DFT results

Task: estimate the r²SCAN result for ordered AlAs₀.₂₅Sb₀.₇₅ (space group Pc).
Answer: heat of formation -0.33 eV atom⁻¹

Q: What does r²SCAN give for CsTi₂OSe₂ (space group P4/mmm)?
A: The average volume per atom is 22.4 Å³ per atom.

Task: estimate the HSE06 result for ordered Rb₀.₅K₁.₅RuO₄ (space group P3̄m1).
Answer: calculated smallest direct band-gap energy E_g,dir 2.63 eV

Q: What does r²SCAN give for Ir₂CoAl₄ (space group R3̄m) (remark: without LO-TO splitting)?
A: The maximum zone-center phonon frequency (no LO-TO splitting) is 370 cm⁻¹.

Q: What does r²SCAN give for LaLu₃S₈ (space group P1)?
A: The volumetric mass density is 5.571 g/cc, the mean nearest-neighbor separation is 2.493 angstrom, the cell length a is 4.883 angstrom, the cell parameter along the b axis is 7.800 angstrom, the unit cell dimension c is 8.449 angstrom and the average distance from the La site to its 7 nearest neighbors is 2.907 angstrom.

Task: estimate the r²SCAN result for ScRu₂Si (space group Fm3̄m).
Answer: lightness (L*) 74, colour parameter a* -9, colour coordinate b* 5 and C* (CIELAB color) 10

Task: estimate the r2SCAN+U+rVV10 result for KMnSbI₆ (space group P312).
Answer: m_e* (DOS) 2.1 m_e, effective density of states for electrons at T = 300 K 7.7e+19 cm^-3, CB1–CB2 separation within the CBM spin channel 0.00 eV, hole effective mass m_h* 4.6 m_e, m_h* (DOS) 10 m_e and N_v at 300 K 8.3e+20 cm^-3

Task: estimate the r2SCAN+rVV10 result for Ca3TeS2 (space group P-3m1) (at 600 K).
Answer: single-grain lattice thermal conductivity κ_l (a axis, 100 nm grain) 2.8 W/m-K, κ_L along b in a single 100 nm grain 2.8 W/m-K and grain-interior phonon thermal conductivity parallel to c at 100 nm grain size 1.8 W/m-K

Q: What does r²SCAN give for Mg4NiCu (space group P6222)?
A: The unscreened intraband plasma energy is 4.29 eV, the unscreened plasma energy (minimum over polarisation directions) is 4.04 eV, the lowest plasmon excitation energy is 11.15 eV, the localised surface plasmon Q factor (−ε_1/ε_2) for 633 nm light is 0.90, the solar energy absorption of an opaque layer is 25 % and the visible light transmittance of a 10 nm film is 21 %.

Q: What does r²SCAN give for NiPd₅Au₂ (space group Pbam)?
A: The heat of formation is -0.04 eV atom⁻¹.

Q: What does r²SCAN give for CrMn₃Ir₁₂ (space group P4/mmm)?
A: The calculated band gap is 0.00 eV.

Q: What does r²SCAN give for Zr₂TiZnN (space group P4/mmm)?
A: The bulk resistivity times mean free path along the axis where the product is largest is 22.3 ×10⁻¹⁶ Ω m² and the current spin polarization is -60 %.

Q: What does r²SCAN give for Gd3N2S (space group P-3m1)?
A: The magnitude of the S quadrupole coupling constant is 2.97 MHz and the highest S NQR frequency is 1.49 MHz.

Task: estimate the r2SCAN+rVV10 result for Hg₂PaBr₄ (space group C2/m).
Answer: ⟨q_Bader⟩(Hg) 0.02 e, ⟨q_Bader⟩(Pa) 2.30 e and ⟨q_Bader⟩(Br) -0.58 e

Task: estimate the r²SCAN result for K2HgPu3O12 (space group C2/m).
Answer: E_hull 80 meV/atom, cohesive energy per atom 4.73 eV atom⁻¹, volumetric mass density 6.60 g/cc and spin-orbit-corrected formation energy per atom -2.264 eV atom⁻¹

Q: What does PET-OMAD-S+D3(BJ) (machine-learned potential) give for Bi₃AlSe₆ (space group R3m)?
A: The lowest ω_opt(Γ) (< 0 if imaginary) is 25.53 cm⁻¹.

Task: estimate the r²SCAN result for Mn₆Sn₂CN (space group P4/mmm).
Answer: logarithmic volume derivative of the magnetic moment 0.77 and B 98.5 GPa

Q: What does MACE-MPA-0 (machine-learned potential) give for TiMo2Al (space group F-43m)?
A: The lowest ω_opt(Γ) (< 0 if imaginary) is 149.5 cm⁻¹.

Task: estimate the r²SCAN result for SRO (space group C2/m).
Answer: single-axis rms displacement u_rms (Sr, 298 K) 0.079 angstrom, single-axis rms displacement u_rms (Ru, 298 K) 0.053 angstrom and single-axis rms displacement u_rms (O, 298 K) 0.073 angstrom

Task: estimate the r²SCAN result for SrPdGaAl (space group R3m).
Answer: lightness (L*) 75, colour parameter a* -1, colour coordinate b* 18 and C* (CIELAB color) 18

Task: estimate the r²SCAN result for Zn₂Ga (space group Cmcm).
Answer: average volume per atom 15.8 Å³ per atom

Q: What does r2SCAN+rVV10 give for Cs₄Fe₂S₅ (space group P1̄)?
A: The calculated band gap is 1.30 eV.

Task: estimate the r²SCAN result for sodium aluminate (space group Pna2₁) (remark: signs depend on the cell's orientation).
Answer: electronic part of the linear electro-optic coefficient r33 0.35 pm/V, electronic part of the linear electro-optic coefficient r23 -0.11 pm/V, electronic part of the linear electro-optic coefficient r51 -0.14 pm/V, electronic part of the linear electro-optic coefficient r42 -0.11 pm/V and electronic part of the linear electro-optic coefficient r13 -0.14 pm/V

Task: estimate the PBEsol result for ordered ZnGeP₁.₅Sb₀.₅ (space group C2) (at the lattice parameters of Zn₂Ge₂P₃As).
Answer: lowest ω_opt(Γ) (< 0 if imaginary) 64.73 cm⁻¹

Task: estimate the PET-MAD-S 1.6+D3(BJ) (machine-learned potential) result for a two-dimensional crystal of Po₂Bi₂S (bilayer, 0° twist, Po atop Bi).
Answer: binding energy per unit area between the two layers 0.302 J m⁻²

Q: What does HSE06, corrected for spin-orbit coupling give for Hg₃AsS₄Br (space group P6₃mc)?
A: The calculated band gap is 2.52 eV.
In experiments on Hg3AsS4Br (P63mc), the band gap is 2.43 eV (optical absorption).

Task: estimate the evGW0@r2SCAN result for AlBN₂ (space group P3m1).
Answer: calculated band gap 6.00 eV

Q: What does TASK give for In5As3S3 (space group Pmm2)?
A: The calculated E_g (direct) is 1.319 eV.

Task: estimate the r²SCAN result for ZnGaSnSb₃ (space group Imm2) (remark: doubtful).
Answer: density of states N(E) averaged over approximately E_F ± 0.4 eV 0.065 states/eV per atom

Task: estimate the r²SCAN result for CaNiTa2N4 (space group Cmcm).
Answer: nickel 3d occupation number per atom 8.6, nickel 3d band centre (filled states only, Fermi level at zero) -2.64 eV, tantalum 5d occupation number per atom 3.0, tantalum 5d band centre (filled states only, Fermi level at zero) -4.80 eV, nitrogen 2p occupation number per atom 4.3 and nitrogen 2p band centre (filled states only, Fermi level at zero) -4.78 eV

Q: What does r²SCAN give for Ba₂PbOsO₆ (space group P1̄)?
A: The volume magnetization μ_0M is 0.15 T and the spin polarization at the Fermi level is 100 %.

Q: What does r2SCAN+rVV10 give for CsTi₂OTe₂ (space group P4/mmm)?
A: The shortest Ti–O distance is 2.07 angstrom, the shortest Ti–Te distance is 2.86 angstrom and the shortest Cs–Te distance is 3.80 angstrom.